Computed values

rutile RuO2 was studied in r²SCAN, where its phonon-limited basal-plane resistivity at 300 K equals 30.89 μΩ·cm, its c-axis ρ_e-ph at 300 K equals 36.62 μΩ·cm, its total EPC strength λ equals 0.651 and its electronic mean free path ℓ at 300 K equals 5.534 nm. Measurements on RuO2 (P42/mnm) find a resistivity of 35 μΩ cm and a resistivity of 36 μΩ cm (along c, 295 K, AC four-probe). Within r²SCAN, of the electrons alone, at long wavelengths, cubic Li3AlF6 (space group No. 225) is found to have a Δn of 0.000 and a refractive index n of 1.388. As measured, Li3AlF6 (Pna21) has a refractive index of 1.3714. monoclinic LiAg4SbO4 (space group No. 13) was studied in a learned potential, on a structure that the potential relaxed and DFT didn't, where its equilibrium volume V_0 from ML force field relaxation only (no DFT relaxation) equals 12.64 Å³/atom, its E_f (MLIP energy and geometry, not DFT-relaxed) equals -0.986 eV per atom and its MLP-predicted formation energy with respect to competing phases for a structure relaxed by the MLP only, without DFT equals 21 meV/atom. Within HSE06, monoclinic Pb8Te7I2 (space group No. 12) is found to have a computed VBM–CBM gap of 1.34 eV. Within PBEsol, Ge (at 4.5 gigapascals) is found to have a V/N of 21.5 Å³/atom. When Ge (Fd-3m) at ambient pressure is measured, the volume is 22.63 Å³/atom (diffraction). Within HSE06+D3, ZnAsO2F (space group P1) is found to have a V/N of 14.3 Å³/atom. tetragonal Pt3AgZn4 (space group No. 139) was studied in r²SCAN, where its density equals 13.76 g cm⁻³, its energy relative to competing phases equals 25 meV/atom, its atomisation energy per atom equals 3.71 eV per atom and its Fermi-level density of states equals 0.20 per eV per atom. InOI (space group Pmmn) (orbitals: I In O) was studied in r²SCAN+rVV10, where its layer exfoliation energy equals 15.6 meV Å⁻², its I s contribution to the monolayer valence band maximum equals 0.0 %, its proportion of iodine p states at the top of the valence band of a free-standing single layer equals 99 %, its In s contribution to the monolayer valence band maximum equals 0.0 %, its proportion of indium p states at the top of the valence band of a free-standing single layer equals 0.0 % and its O s contribution to the monolayer valence band maximum equals 0.0 %. LiAlOS (space group P4/nmm) was studied in r²SCAN, where its computed VBM–CBM gap equals 3.10 eV. Within r²SCAN, tetragonal BaSrMn4P4 (space group No. 123) is found to have a V/N of 20.5 Å³/atom. Within r²SCAN+rVV10, rhombohedral AuCrS2 (space group No. 166) is found to have an electron effective mass m* of 0.64 mₑ. Within PBEsol+DMFT at 600 K, cubic MnWO4 (space group No. 216) (double counting: following, kelvin: 600) is found to have a spectral weight on magnetic ions normalised to the total at the poorer edge of the DMFT energy gap, assigned 0 if there is no gap or a broad band sets it of 2 % and a DMFT average long-lived local moment per Mn atom of 4.8 μ_B. graphite (C) (space group No. 194) was studied in optB88-vdW, where its V/N equals 8.8 Å³/atom. Experiment gives it a volume of 8.82 Å³/atom (diffraction). rhombohedral Sc2Zn3In (space group No. 166) was studied in PBE, where its formation energy per atom equals -0.32 eV per atom. Within r²SCAN, monoclinic TlSr2PoO6 (space group No. 14) is found to have a density of 7.50 g cm⁻³, an atomisation energy per atom of 4.33 eV per atom and a Fermi-level density of states of 0.155 per eV per atom. hexagonal WAl3B8 (space group No. 191) was studied in time-dependent r²SCAN, where its position of the main maximum of −Im(1/ε) in TD-DFT equals 23.5 eV.